We ran PBE on CaRe2Ru2B4 [No. 81] and found that its magnetization M is 0.00 Bohr magnetons per atom. We ran r2SCAN+U on NiTeO3·H2O [No. 4] and found that its mean atomic volume is 12.3 Å³/atom. We ran LDA on ScGaAlN3 [No. 156] and found that its heat of formation is -1.36 eV atom⁻¹. When CsSb2F7 [No. 42] is calculated with r²SCAN, the calculated minimum direct band gap is 4.12 eV. We ran HSE06 on a nanosheet of carbon (C) (two stacked monolayers, same orientation, carbon over hollow sites) (remark: doubtful: it includes the strain energy of another functional's geometry) and found that its binding energy per unit area between the two layers is -0.030 J m-2. When Ba3NiO5 [No. 140] is calculated with r²SCAN, the maximum on-site magnetic moment is 1.93 μ_B, the μ_0M_s is 0.30 T, the magnitude of the spin polarisation of the Fermi-level density of states is 100 % and the energy advantage of parallel spin alignment over the best alternative arrangement is 7.5 meV per magnetic atom. When MoTe2 (P63/mmc) is measured, the optical gap is 1.1 eV (nanostructure, 1 layer, absorption spectrum). When a sheet of 2H-MoTe2 [P63/mmc] (4 layers) is calculated with LDA, the calculated band gap is 0.82 eV. When Cd6Ti6O17(TeO3) [No. 1] is calculated with r²SCAN, the magnetization M is 0.00 Bohr magnetons per atom. We ran r2SCAN+U+rVV10 fit to orders on Ca4CoO5 [No. 166] (transition: Néel) and found that its mean-field T_N from exchange constants fitted to magnetic orderings is 73 K, its Curie-Weiss temperature from energy mapping is 70 K, its magnon bandwidth from energy mapping is 19 meV and its magnon velocity from energy mapping is 0.6 km s⁻¹. When LiRhIrGa4 [P4/mmm] is calculated with r²SCAN, the calculated density is 9.17 g/cc, the E_hull (compound itself excluded from the hull) is 37 meV per atom, the E_coh is 4.16 eV atom⁻¹ and the D(EF) is 0.37 per eV per atom. We ran PBE+U on CdCo3Mn4O12 [No. 204] and found that its heat of formation is -1.59 eV atom⁻¹. Measurements on SbI3 (R-3) find an electronic permittivity of 5.3 (in the basal plane). When SbI3 [C2/m] is calculated with r²SCAN, the electronic part of the relative permittivity (εel) is 6.13.